Computed values

CaH4As2O8 (space group P-1) by r²SCAN+rVV10 -> mean atomic volume 10.6 A^3/atom; vs experimental value: volume 10.99 Å³/atom (diffraction)
C17H16N4O2 (space group P-1) by r²SCAN+rVV10 shifted to the HSE06 gap -> E_onset (direct absorption, α = 1/μm) 5.20 eV, calculated absorption onset relative to the band gap 0.32 eV, E_onset (direct absorption, α = 10/μm) 5.35 eV, optical absorption coefficient for vertical transitions at a wavelength of 589 nm 0.00 per μm, limiting efficiency of a 0.5-micrometre-thick solar cell based on the direct absorption spectrum 0.0 %
La2CrO2Se2 (space group P-1), at 600 K by r2SCAN -> a-axis phonon thermal conductivity κph 1.8 W m-1 K-1, κL along b 2.0 W m-1 K-1, lattice thermal conductivity along [001] 1.3 W m-1 K-1
Al2 Ba1 O7 Sb2 (space group R32, rhombohedral), vacancy on the oxygen sublattice (VO), 18f site, fractional coordinates -0.0, 0.59, 0.07 by r²SCAN with HSE06 band edges -> (0/-1) defect level above the top of the valence band 4.16 eV, (0/-1) defect level below the bottom of the conduction band 0.28 eV
Ra3 S4 Sr1 (space group Cmmm, orthorhombic) by r²SCAN+rVV10 shifted to the HSE06 gap -> long-wavelength refractive index 2.08, electronic dielectric constant 4.34, refractive index n (λ = 589 nm) 2.17, long-wavelength birefringence 0.003, birefringence at 589 nm 0.004, V-number 16
Au6Si (space group P4/mmm), Pt substituting for Au (site 2 of 3), 1 in 24 by r2SCAN -> average DOS within approximately ±0.4 eV of the Fermi level 0.330 states/eV per atom
Ga6 Mo1 Ti1 (space group P4/mmm, tetragonal) by r2SCAN -> real part of the relative permittivity at 633 nm 18, ε″(633 nm) 23
Ca2 Cu1 Mo1 N2 (space group Pmmm, orthorhombic) by PET-OMat-S (machine-learned potential) -> lowest Γ-point phonon frequency excluding acoustic modes (imaginary reported as negative) -68.36 cm^-1